ordered In0.75Al0.25P (space group P-43m, cubic) was studied in DFT-r2SCAN, where its specific heat at 300 K equals 0.358 J/(g K).

Ba7Pt2Au2In (space group I4/mmm) was studied in DFT-r2SCAN, where its nearest neighbours (Ba–Pt) equals 2.96 Å, its nearest neighbours (Ba–Au) equals 3.20 Å and its nearest neighbours (Ba–In) equals 4.24 Å.

Within r2SCAN+rVV10, a C2/c Ta2O5(100)/P6_3/mmc Ru(0001) stack (remark: an idealized interface; this method failed its lab check) is found to have an inverse interface capacitance with relaxed ions of -0.9 m²/F and an added equivalent oxide thickness with relaxed ions of -0.3 Å.

GaI2 (space group R3c, rhombohedral) was studied in r2SCAN+rVV10, where its nearest neighbours (Ga–I) equals 2.54 Å.

Sc2MgPd2 (space group Immm, orthorhombic) was studied in DFT-r2SCAN, where its plasma frequency equals 4.13 eV, its rms Fermi velocity equals 4.10 ×10⁵ m/s, its resistivity times mean free path equals 12.9 ×10⁻¹⁶ Ω m², its lowest plasma frequency equals 2.88 eV, its highest plasma frequency equals 5.63 eV and its resistivity times mean free path along best axis equals 7.80 ×10⁻¹⁶ Ω m².

Within r2SCAN+SOC, CsCuO2 (space group Cmcm, orthorhombic) is found to have a r2SCAN gap with the coupling of 1.35 eV.

N replacing O (N(O)) in Sc11Nb3O24 (space group P1, triclinic) (site 1a at 0.44 0.84 0.76, in the growth that favours it most) was studied in r2SCAN with HSE06 band edges, where its formation energy with Fermi level in mid gap equals 2.00 eV.

Ta2ON2 (space group Imm2, orthorhombic) was studied in DFT-r2SCAN, where its density equals 11.83 g/cm³, its energy above competing phases equals 65 meV/atom, its cohesive energy equals 7.45 eV/atom and its states at Fermi level equals 0.06 per eV per atom.

Within DFT-r2SCAN, the (001) surface of NaS2 (space group I-42d, tetragonal) is found to have a surface ionization energy of 4.38 eV.

RbTlGeOSeS (space group C2/m, monoclinic) was studied in r2SCAN+rVV10, where its electrons per atom (filled shells, Rb 4p) equals 6.0, its band centre from the valence band top (filled shells, Rb 4p) equals -10.62 eV, its electrons per atom (filled shells, Tl 6s) equals 1.9, its band centre from the valence band top (filled shells, Tl 6s) equals -4.25 eV, its electrons per atom (filled shells, Tl 6p) equals 0.8 and its band centre from the valence band top (filled shells, Tl 6p) equals -2.08 eV.

Y2GeO5 (space group P2_1/c, monoclinic) (at 300 K) was studied in DFT-r2SCAN, where its frequency below which heat is carried in 100 nm grains (50%) equals 73 cm-1 and its frequency below which heat is carried in 100 nm grains (90%) equals 200 cm-1.

C16H22N4NiO10S2 (space group P-1) was studied in DFT-HSE06, where its calculated least direct gap equals 3.71 eV.

Within DFT-HSE06, Cd2ZnTe3 (space group Cc) is found to have a calculated least direct gap of 1.76 eV.

Experiment gives KO2 (I4/mmm) a volume of 18.16 Å³/atom (diffraction). tetragonal KO2 (space group I4/mmm, tetragonal) was studied in revPBE+D3, where its volume equals 17.8 Å³/atom.

Within DFT-PBEsol, Ti2AuAg3 (space group P4mm, tetragonal) (on the lattice of Sc2AuAg3) is found to have a net magnetic moment of 0.15 μB/atom.

Within DFT-r2SCAN, NbNi6Zn (space group P4/mmm, tetragonal) (remark: metallic, and in good metals electrons carry most of the heat) is found to have a bulk over shear modulus of 2.25, a longitudinal sound speed of 6.05 km/s, a transverse sound speed of 3.20 km/s, a mean sound speed of 3.57 km/s, a Debye temperature of 472 K and a minimum lattice thermal conductivity of 1.4 W/(m K).

RbAg2YCl6 (space group R3, rhombohedral) was studied in r2SCAN+SOC, where its valence spin splitting equals 24 meV and its conduction spin splitting equals 0.00 meV.

Ba2Zr2O5 (space group Imma, orthorhombic) was studied in DFT-r2SCAN, where its colour CIELAB (L*) equals 44, its colour CIELAB (a*) equals 1, its colour CIELAB (b*) equals -3 and its colour CIELAB (C*) equals 3.

Within DFT-r2SCAN, Hf5VRu4 (space group P4/mmm, tetragonal) is found to have a states at the Fermi level per eV per atom of its element (Hf 5d) of 0.19, a states at the Fermi level per eV per atom of its element (V 3d) of 0.22 and a states at the Fermi level per eV per atom of its element (Ru 4d) of 0.11.

rhombohedral SrUO4 was studied in DFT-r2SCAN, where its bulk modulus equals 147 GPa.

When unstrained Co (P63/mmc) is measured, the band gap is 0 eV (a metal, no gap). Within DFT-HSE06, Co (space group P4132) (-4.5% biaxial strain in the (110) plane, other dimensions held) is found to have a calculated band gap of 0.00 eV.

Within DFT-HSE06, F-43m AlP(110) on I-42d CuGaS2(110) is found to have a valence offset (film less substrate) of -0.09 eV.

CdSn3O4 (space group Amm2, orthorhombic) (-1% biaxial strain in the (001) plane) was studied in vdW-DF2, where its energy relative to the unstrained cell equals 1.414 meV/atom and its mean in-plane stress, positive in tension equals -1.091 GPa.

Within DFT-HSE06, Mn4SnTe8 (space group R-3m, rhombohedral) is found to have a calculated band gap of 0.00 eV.